crystal & space group & case & method & remark & result & expt. \\
\hline
orthorhombic In$_{3}$AsSe$_{2}$S (110) surface & Pmn2$_{1}$ & S termination above InSe, from the bulk band edges & HSE & - & valence band maximum below the vacuum level 6.0 eV & - \\
Zr2Ir5Ga & Pbam & - & r²SCAN & - & small-sphere absorption in water over the 400–700 nm range 7.0 μm²/μm³; small-sphere absorption in water over the 700–1350 nm range 3.7 μm²/μm³ & - \\
orthorhombic ordered In$_{0.25}$Al$_{0.75}$As & Pmm2 & - & PBEsol+D3(BJ) & - & lowest optical phonon frequency at Γ (imaginary shown as negative) 57.81 1/cm & - \\
Cd2MnI6 & P-31m & - & HSE & - & calculated minimum direct band gap 3.28 eV; calculated E$_{g}$^SOC 3.01 eV & - \\
monoclinic cesium potassium silver antimonide CsKAgSb & P2$_{1}$/m & - & DD-r2SCANH & - & calculated band-gap energy 2.0 eV & - \\
triclinic C$_{2}$H$_{6}$KO$_{10}$P$_{2}$V$_{2}$ & P$\bar{1}$ & - & r2SCAN+U+rVV10 & - & electron band mass 26.00 m_0 & - \\
tetragonal FeGa$_{2}$Al intermetallic & P4$_{2}$/mnm & - & r²SCAN & - & volume 15 Å³/atom & - \\
monoclinic MoWNbGaZnO$_{8}$ & Cc & - & r²SCAN & - & calculated band-gap energy 1.3 eV & - \\
orthorhombic CaLaZn$_{3}$ intermetallic & Cmcm & - & r²SCAN & - & Im ε$_{inter}$ at ħω = 0.5 eV 91; Im ε$_{inter}$ at ħω = 0.75 eV 57; Im ε$_{inter}$ at ħω = 1 eV 37; Im ε$_{inter}$ at ħω = 1.25 eV 26; Im ε$_{inter}$ at ħω = 1.5 eV 20; Im ε$_{inter}$ at ħω = 2 eV 11 & - \\
orthorhombic AlInB$_{2}$N$_{4}$ & Pmm2 & neutral Al vacancy (V$_{Al}$), 32 atoms/cell & PBE0-1/3 & - & calculated energy separation between the highest filled and lowest empty states 2.817 eV; total spin moment per cell 1 μB; largest atomic spin magnetic moment 0.372 μB & - \\
CrMnAs2 & Pnnm & - & r²SCAN & metallic, and in good metals electrons carry most of the heat & B/G 1.39; longitudinal wave velocity 4.94 km s⁻¹; shear-wave speed c$_{s}$ 2.99 km s⁻¹; Debye-averaged speed of sound 3.31 km s⁻¹; Debye temperature 382 K; amorphous limit of the lattice thermal conductivity 0.91 W/m·K & - \\
NaSrSeCl & R3m & - & HSE & - & calculated band-gap energy 3.7 eV & - \\
Ni7PdSi8 & P-1 & dilute P solute & r²SCAN & it replaces Si & solution enthalpy at the solid solubility limit 0.38 eV; solute misfit volume -0.2 Å³ per solute atom & - \\
tetragonal nickel copper antimonide Ni$_{5}$CuSb$_{2}$ & I4/mmm & - & r²SCAN & - & average Bader charge of Ni -0.10 e; average Bader charge of Cu 0.03 e; average Bader charge of Sb 0.22 e & - \\
LiIrF6 & R-3 & Na substituting for Li, 1 in 4 & r²SCAN & - & total spin moment per cell 8 μB; largest atomic spin magnetic moment 1.061 μB & - \\
rock-salt ZnTe & Fm-3m & - & GGA-PBEsol & - & volume 23 Å³/atom & ZnTe (F-43m): volume = 28.22 Å³/atom (diffraction) \\
tetragonal YZnGa$_{3}$ intermetallic & I4mm & (100) face, slab thickness = 12.5 Å & HSE & - & workfunction 4.1 eV & - \\
B2 USb & - & - & r2SCAN+rVV10 & - & solar absorptance of an opaque sample 49 %; luminous transmittance of a 10 nm thick film 23 %; mean imaginary dielectric constant ε₂ due to interband transitions at wavelengths of 800 to 2500 nm 26 & - \\
ZnMn2O4 & Fddd & - & r2SCAN+U & - & E above hull 0.0 meV/atom; crystallographic density D$_{x}$ 5.24 g/cm³ & ZnMn2O4 (hetaerolite, tetragonal, I41/amd): density = 5.18 g/cm³ (specific gravity of mineral) \\
rhombohedral Rb$_{2}$KAu$_{3}$Bi$_{2}$ intermetallic & R$\bar{3}$m & - & r2SCAN+rVV10 & - & calculated lowest direct energy gap with spin–orbit effects 1.01 eV & - \\
amorphous Ga2O3 & - & Fe on Ga's site, mean over sites & r²SCAN & the same calculation in HSE06 failed its lab check; a learned potential made the glass & ε(+/0) − E$_{v}$ 0.66 eV; ε(0/-) − E$_{v}$ 2.76 eV & - \\
Y3ScSn2 & Ibam & - & r²SCAN & - & nearest-neighbour Sc–Sn distance 3.15 angstrom; Y–Y nearest-neighbor distance 3.17 angstrom; nearest-neighbour Y–Sn distance 3.18 angstrom & - \\
orthorhombic TaPt$_{2}$ intermetallic & Pnma & (001) face, slab thickness = 4.3 Å & SevenNet-0 (machine-learned potential) & - & γ$_{surf}$ 1.5 J m-2 & - \\
triclinic C$_{12}$H$_{13}$N$_{5}$O$_{2}$S & P$\bar{1}$ & - & r2SCAN+rVV10 & - & electron band mass 11.00 m_0 & - \\